{"formula": "film of Ca4Bi2O(001) on SrN2O6(100)", "xc": "r²SCAN+rVV10", "work of separation [J/m²]": 0.41, "shortest distance across [Å]": 2.36, "interface dipole [eV]": -0.49}
{"formula": "monolayer Sb2Te2Se stacked on monolayer PtTeS", "xc": "r²SCAN+rVV10", "remark": "unreliable, as it has next to no gap", "binding energy [meV/Å²]": 16.9, "spacing [Å]": 3.30, "interface dipole [eV]": -0.536}
{"formula": "germanium monosulfide", "sg": "Cmc2_1, orthorhombic", "case": "lattice fixed to that of SnS", "measured": "unstrained GeS (orthorhombic, Pnma): band gap 1.8 eV", "xc": "HSE06", "calculated band gap [eV]": 2.2}
{"formula": "sodium bromate", "sg": "P2_13, cubic", "measured": "shear modulus 16.68 GPa (cubic, single crystal, 298 K, Hill average of single-crystal constants, adiabatic, ultrasonic pulse), Poisson's ratio 0.263 (cubic, single crystal, 300 K, Hill average of single-crystal constants, adiabatic, ultrasonic pulse), C11 54.5 GPa (cubic, single crystal, 298 K), C12 17.05 GPa (298 K, ultrasonic pulse superposition)", "xc": "optB86b-vdW", "isotropic shear modulus [GPa]": 19.0, "isotropic Young's modulus [GPa]": 47.5, "isotropic Poisson's ratio": 0.251, "elastic constant C11 [GPa]": 62.2, "elastic constant C12 [GPa]": 16.5, "elastic constant C13 [GPa]": 16.5}
{"formula": "BaPH", "sg": "R3m, rhombohedral", "xc": "r²SCAN", "hole mass (in the ab plane) [m_e]": 0.51, "hole mass (along c) [m_e]": 0.56}
{"formula": "Ti4Ru7Ge6", "sg": "Im-3m", "xc": "r²SCAN", "interband ε2 (0.5 eV)": 95, "interband ε2 (0.75 eV)": 42, "interband ε2 (1 eV)": 19, "interband ε2 (1.25 eV)": 32, "interband ε2 (1.5 eV)": 49, "interband ε2 (2 eV)": 31}
{"formula": "PbBi2Fe2TiO9", "sg": "Cmm2, orthorhombic", "xc": "HSE06", "calculated band gap [eV]": 3.0}
{"formula": "Na3B7O12", "sg": "P-1, triclinic", "xc": "r²SCAN", "shear modulus [GPa]": 28, "Young's modulus [GPa]": 68}
{"formula": "C2H2N8O3Pb", "sg": "C2/c", "case": "electrons", "xc": "r²SCAN + SOC", "Seebeck coefficient at 600 K (doping 1e+18 per cm³) [μV/K]": -723, "Seebeck coefficient at 600 K (doping 1e+19 per cm³) [μV/K]": -524, "Seebeck coefficient at 600 K (doping 1e+20 per cm³) [μV/K]": -326, "Seebeck coefficient at 600 K (doping 1e+21 per cm³) [μV/K]": -132}
{"formula": "IrNi3", "sg": "P4/mmm", "xc": "r²SCAN", "formation energy [eV/atom]": 0.1}
{"formula": "CaAgCrF6", "sg": "P-31c, trigonal", "xc": "r²SCAN+U", "formation energy [eV/atom]": -3.0}
{"formula": "Ni2PtS4", "sg": "Imma, orthorhombic", "xc": "r²SCAN", "net magnetic moment [μB/atom]": 0.0}
{"formula": "Ba2FeCmO6", "sg": "Fm-3m", "xc": "HSE06", "sizes of the largest moments within atomic spheres (Cm) [μB]": 5.78, "sizes of the largest moments within atomic spheres (Fe) [μB]": 3.66}
{"formula": "Ba3Ta2S7", "sg": "Cmmm", "xc": "r²SCAN+rVV10", "electrons per atom (filled shells, Ba 5p)": 6.0, "band centre from the Fermi level (filled shells, Ba 5p) [eV]": -13.96, "electrons per atom (filled shells, Ta 5d)": 3.9, "electrons per atom (filled shells, S 3p)": 4.9, "band centre from the Fermi level (filled shells, S 3p) [eV]": -3.86}
{"formula": "FePd2O6", "sg": "P-31m", "xc": "r²SCAN+rVV10", "exfoliation energy [meV/Å²]": 23.8, "exfoliation energy [meV/atom]": 62, "exfoliation energy from a better stacking [meV/Å²]": 24.8, "layer ionisation energy [eV]": 7.54}
{"formula": "MnFeNi4Ga2", "sg": "P4/mmm, tetragonal", "xc": "HISS", "remark": "doubtful: it relaxed to a cell whose proportions differ from the given one's by over 8%", "net magnetic moment [μB/atom]": 1.2}